Computed values

r2SCAN+rVV10 gives beta-ferrous sulphate a lattice parameter a of 8.704 Å, a cell parameter along the b axis of 6.721 Å and a cell length c of 4.762 Å. In the lab, it shows a = 8.704, b = 6.801, c = 4.787 Å (293 K, diffraction, on the paper's own axes).

vdW-DF2 predicts that Al2SiO4(OH)2 [Pnma] has a lattice parameter a of 9.134 Å, a cell parameter along the b axis of 8.729 Å and a cell length c of 4.761 Å.